Calculated properties

compound & space group & system & method & remark & result & lab value \\
\hline
O3-NaTiO2 & - & - & r²SCAN+U+rVV10 & - & magnetic moment 0.00 μB/atom & - \\
BaAgBi & P6_3/mmc, #194 & (10-11) facet, a different cut & r²SCAN+rVV10 & - & surface energy 0.87 J m-2 & - \\
CdTe & - & +1% (001) biaxial strain, out-of-plane dimension fixed & PET-MAD-S 1.6+D3(BJ) (machine-learned potential) & - & strain energy Es 1.729 meV/atom; direction-averaged in-plane stress σip (positive for tension) 0.772 GPa & - \\
w-BN & P6_3mc, #186 & at 4 GPa & PBEsol & - & Voigt–Reuss–Hill shear modulus 396.3 GPa; Hill-averaged Young's modulus 894.5 GPa; second-order elastic constant C11 976.1 GPa; second-order elastic constant C12 151.0 GPa; second-order elastic constant C13 68.89 GPa & BN (cubic (c-BN), F-43m) at ambient pressure: shear modulus 405 GPa; BN (hexagonal, P63/mmc) at ambient pressure: Young's modulus 85.5 GPa (ceramic, 298 K, hot-pressed, parallel to pressing direction) \\
LiCuS & C2/c & - & HSE06 & - & magnetic moment 0.00 μB/atom & - \\
CdSnO3 & R-3 & on the lattice of CdTiO3 & LDA & doubtful & harmonic average of the effective mass of holes over crystal directions 2.071 m₀ & - \\
NbS2 & - & 2D slab, bilayer, 0° twist, S over deeper-lying S & PBE+D2 & - & density of states within about 0.2 eV of the Fermi energy 0.576 states/eV per atom & - \\
YPt5Al2 & I4/mmm & - & r2SCAN & - & density ρ 14.70 g/cm³; energy above the convex hull of competing phases -43 meV/atom; cohesive energy per atom 6.10 eV atom⁻¹; N(EF) 0.20 per eV per atom & - \\
La2Os2Ir3B4 & Fmmm, #69 & - & PBE & - & E_f -0.59 eV atom⁻¹ & - \\
LiRhBeGe & F-43m, #216 & - & PBEsol with the coupling to phonons & - & electronic heat capacity coefficient γel 8.29 mJ/(mol K²) & - \\
LiFeF4 & P2_1/c, #14 & - & r2SCAN & - & E_f -2.80 eV atom⁻¹ & - \\
SmCo2Ge2 & I4/mmm, #139 & ε_biax = -1.6% in the (001) plane & MACE-MPA-0 (machine-learned potential) & - & strain energy Es 4.269 meV/atom; direction-averaged in-plane stress σip (positive for tension) -2.609 GPa & - \\
TlTcPO5 & C2/c & - & a learned potential, which relaxed it where DFT didn't & - & volume from machine-learning force field relaxation without DFT refinement 12.79 Å3/atom; MLIP formation energy of the MLIP-relaxed structure -1.733 eV atom⁻¹; energy above hull after MLIP-only relaxation 123 meV/atom & - \\
wurtzite SiGe & P6_3mc, #186 & - & r2SCAN & - & unit-cell edge length a 3.903 Å; length of lattice vector c 6.452 Å; density ρ 3.929 g/cm³; mean nearest-neighbour distance 2.396 Å; shortest Ge–neighbor distance in the first coordination shell 2.396 Å; longest center-to-vertex distance in the Ge coordination polyhedron 2.413 Å & - \\
RbMoO3F & P1, #1 & - & r2SCAN & - & density ρ 4.13 g/cm³; energy above the convex hull of competing phases 0 meV/atom; cohesive energy per atom 5.06 eV atom⁻¹ & - \\
SrCdHf2O6 & Imm2, #44 & - & r²SCAN+rVV10 & - & E_f -3.26 eV atom⁻¹ & - \\
B3N2P & I-4m2, #119 & - & PET-MAD-S 1.6 (machine-learned potential) & - & average volume per atom 7.6 Å3/atom & - \\
Ca2CuH5 & I4mm, #107 & - & r2SCAN & - & E_f -0.47 eV atom⁻¹ & - \\
Zr2Ir6C & Fm-3m, #225 & NM calculation & r2SCAN & - & calculated bandgap energy 0.00 eV & - \\
OsBeGe & P4/nmm, #129 & - & r2SCAN & - & E_f 0.00 eV atom⁻¹ & - \\
C & Fd-3m & +1.6% biaxial strain in the (001) plane & PET-OMAD-S (machine-learned potential) & - & average volume per atom 5.8 Å3/atom & unstrained C (Fd-3m): volume 5.67 Å³/atom (293 K, diffraction) \\
Cs2PoSeS & C2/m, #12 & - & r2SCAN & - & density ρ 5.24 g/cm³; energy above the convex hull of competing phases 5 meV/atom; cohesive energy per atom 2.81 eV atom⁻¹ & - \\
Ca2IrH6 & Fm-3m, #225 & element: H & PBEsol, harmonic & - & one-dimensional root mean square displacement of hydrogen atoms at 298 K (PBEsol) 0.155 Å & - \\
BiScO3 & R3c, #161 & - & HSE06 & - & calculated bandgap energy 4.29 eV & - \\
YPd2Cd3 & P6/mmm, #191 & - & PBE & - & E_f -0.44 eV atom⁻¹ & - \\
MoO3 & R3c, #161 & - & r²SCAN+rVV10 & - & E_f -2.08 eV atom⁻¹ & MoO3 (orthorhombic MoO3 type, Pnma): formation enthalpy -180.3 kcal/mol (298 K) \\
P4S & Amm2, #38 & - & HSE06+D3 & - & average volume per atom 20.5 Å3/atom & - \\
K2NiBr6 & Fm-3m, #225 & - & HSE06 with spin-orbit coupling & - & bandgap calculated using HSE06 with SOC 0.67 eV; VBM spin splitting (HSE06) 0.000 meV; VBM Rashba splitting coefficient calculated with HSE06 0.00 eV Å; conduction-band-edge spin splitting calculated with HSE06 0.000 meV; Rashba parameter at the conduction band minimum (HSE06) 0.00 eV Å & - \\
Tl2Ca3(CN2)4 & C2/m, #12 & - & r²SCAN+rVV10 & - & density ρ 4.13 g/cm³; energy above the convex hull of competing phases 26 meV/atom; cohesive energy per atom 5.46 eV atom⁻¹ & - \\
InAlS2 & I4/mcm, #140 & - & r²SCAN+rVV10 & - & E_f -1.01 eV atom⁻¹ & - \\
LuCr2Ga & Fm-3m, #225 & - & r²SCAN+rVV10 & - & conduction-band density of states effective mass 1.74 m₀; effective electron mass mn* in the direction of lowest mass 0.41 m₀; m*e along the heaviest axis 0.41 m₀; energy separation to the next conduction band at the CBM 0.99 eV; DOS effective mass md* for holes 1.36 m₀; minimum eigenvalue of the hole effective-mass tensor 0.70 m₀ & - \\
chalcopyrite AgAlSe2 & I-42d, #122 & - & PBEsol & - & average volume per atom 24.1 Å3/atom & volume 23.83 Å³/atom (diffraction) \\